Task: estimate the DFT (r2SCAN) result for Ba₂PtSn (P2₁/m).
Answer: mean net atomic charge of Ba from Bader analysis 1.19 e, mean net atomic charge of Pt from Bader analysis -1.47 e and mean net atomic charge of Sn from Bader analysis -0.91 e

Q: What does r²SCAN+rVV10 give for AgCoTe₂ (R3̄m)?
A: The nearest-neighbour Co–Te distance is 2.54 Å and the nearest-neighbour Ag–Te distance is 2.66 Å.

Task: estimate the DFT (LDA) result for the (001) surface of Sr2Ga3 (Cmcm) (4.3 Å film).
Answer: E_vac − EF 2.40 eV

Q: What does r²SCAN with HSE06 band edges give for the Ba vacancy in ordered Ba₀.₂₅Sr₀.₇₅F₂ (Pm3̄m) (remark: further charges may be stable)?
A: The photoluminescence linewidth at 300 K for recombination of a conduction-band electron with the defect in charge state -1 is 0.82 eV.

Q: What does r²SCAN+rVV10 give for the hexagonal MoN (101̄0)/tetragonal CuAl₂ (110) interface?
A: The W_sep is 2.63 J/m² and the minimum distance across the interface d_min is 1.82 Å.

Q: What does DFT (r2SCAN) give for SrPt₃ (R3̄m)?
A: The interband ε2 at 3 eV is 10 and the interband ε2 at 5 eV is 5.3.

Q: What does DFT (r2SCAN) give for a random alloy of Zn0.125Mg0.875GeO3 (R-3)?
A: The alloy formation energy relative to the end members is -0.4 meV per atom, the Ω (regular solution model) is -0.020 eV per shared site, the crystal density is 5.13 g/cc and the relative volume deviation from Vegard's law is 0.0 %.

Task: estimate the DFT (r2SCAN) result for ScRuSi₂ (Pnma).
Answer: scandium 3d occupation number per atom 1.9, mean energy of the filled scandium 3d states measured from the Fermi level -2.21 eV, ruthenium 4d occupation number per atom 7.6, mean energy of the filled ruthenium 4d states measured from the Fermi level -2.63 eV, silicon 3p occupation number per atom 2.8 and mean energy of the filled silicon 3p states measured from the Fermi level -3.55 eV

Q: What does HSE06 with spin-orbit coupling give for β-GaS (P63/mmc) (on the r2SCAN+rVV10 structure)?
A: The theoretical energy band gap is 2.33 eV.
As measured, it has a band gap of 2.52 eV (layered hexagonal, photoconductivity spectroscopy).

Q: What does DFT (r2SCAN) give for Lu₃MgC (Pm3̄m)?
A: The crystal density is 8.28 g/cc, the signed distance to the hull of all other phases (positive above) is -8 meV per atom, the atomisation energy per atom is 4.78 eV/atom and the density of states at the Fermi level is 0.49 per eV per atom.

Task: estimate the r²SCAN+U+rVV10 result for CsFeCl₄ (Pnma).
Answer: theoretical minimum direct energy gap 2.83 eV

Q: What does DFT (r2SCAN) give for BaLaCuTiO6 (Pmma)?
A: The energy above the convex hull is 25 meV per atom, the atomisation energy per atom is 5.97 eV/atom and the crystal density is 6.65 g/cc.

Q: What does DFT (r2SCAN) give for SrMgPd₂Zn₂ (P3̄m1)?
A: The L* is 90, the a* value is -3, the CIELAB yellow-blue coordinate b* is 19 and the chroma (C*ab) is 20.

Q: What does DFT (r2SCAN) give for KLuSe₂ (P3̄m1) (+2% equibiaxial strain in (101̄0)) (remark: without LO-TO splitting)?
A: The highest optical phonon frequency at Γ is 181 cm-1.

Q: What does DFT (r2SCAN) give for Ba₂ZnIn₃Sn₄ (P4̄m2) (remark: metallic, and in good metals electrons carry most of the heat)?
A: The K/G is 2.96, the longitudinal wave velocity is 3.12 km/s, the vt is 1.50 km/s, the average elastic wave velocity vm is 1.69 km/s, the Debye temperature is 161 K and the minimal lattice thermal conductivity (k_min) is 0.35 W m-1 K-1.

Q: What does DFT (r2SCAN) give for Mg₃Au₄Ga₇ (C2/m)?
A: The plasma frequency ωp is 5.56 eV, the root-mean-square Fermi velocity is 8.55 ×10⁵ m/s, the ρ·λ is 14.6 ×10⁻¹⁶ Ω m², the plasma frequency along the direction where it is lowest is 4.33 eV, the ħω_p (max) is 6.40 eV and the ρλ product along the best axis is 11.8 ×10⁻¹⁶ Ω m².

Q: What does rVV10 give for C₁₈H₈N₄O₂ (C2/m) (uniaxial strain ∥ [100]: -1%)?
A: The strain-induced change in total energy is 0.033 meV per atom and the tension-positive uniaxial stress is -0.111 GPa.

Task: estimate the r²SCAN+rVV10 result for La2AlSb4 (P-4m2).
Answer: L* 71, a* value -2, CIELAB yellow-blue coordinate b* -6 and chroma (C*ab) 6

Q: What does r²SCAN with HSE06 band edges give for the Si vacancy in ordered Ge₀.₄₃₇₅Si₀.₅₆₂₅ (Pm) (Wyckoff position 1a (0.13, 0, 0.12))?
A: The (−2/−1) double acceptor level above the valence band is 0.78 eV and the (−2/−1) double acceptor level below the conduction band is 0.21 eV.

Task: estimate the DFT (r2SCAN) result for the (011) surface of SbO(AsO₄) (P2₁2₁2₁) (O termination above O, As and O).
Answer: out-of-plane displacement of outer oxygen atoms (positive away from the slab centre) -0.12 Å

Task: estimate the DFT (PBEsol) result for Hf₂Sn (I4/mmm).
Answer: atomic volume 21.2 Å³ per atom

Q: What does r²SCAN + SOC give for holes in Sc₄GeTe₄ (C2/m) (remark: The undoped crystal's own electrons and holes change the coefficient by 10 μV/K or more up to 10²⁰ per cm³ at 300 K, up to 10²⁰ at 600 K and up to 10²⁰ at 900 K, and the second set's often at heavier doping and lower temperature too. Those values, of which some even have their sign reversed, hang on the overlap, and on giving electrons and holes the same relaxation time. r2SCAN can close a real gap. HSE06 gives these bands no gap)?
A: The Seebeck coefficient at 900 K and a carrier concentration of 1e+18 cm⁻³ is -34 μV K⁻¹, the Seebeck coefficient at 900 K and a carrier concentration of 1e+19 cm⁻³ is -33 μV K⁻¹, the Seebeck coefficient at 900 K and a carrier concentration of 1e+20 cm⁻³ is -26 μV K⁻¹ and the Seebeck coefficient at 900 K and a carrier concentration of 1e+21 cm⁻³ is 38 μV K⁻¹.

Task: estimate the B3LYP result for InN (F-43m) (at 5 GPa).
Answer: atomic volume 15.5 Å³ per atom
When InN (P63mc) at ambient pressure is measured, the volume is 15.39 Å³/atom (diffraction).

Task: estimate the DFT (r2SCAN) result for AgAlO₂ (P6₃/mmc).
Answer: mean net atomic charge of Ag from Bader analysis 0.52 e, mean net atomic charge of Al from Bader analysis 2.58 e and mean net atomic charge of O from Bader analysis -1.55 e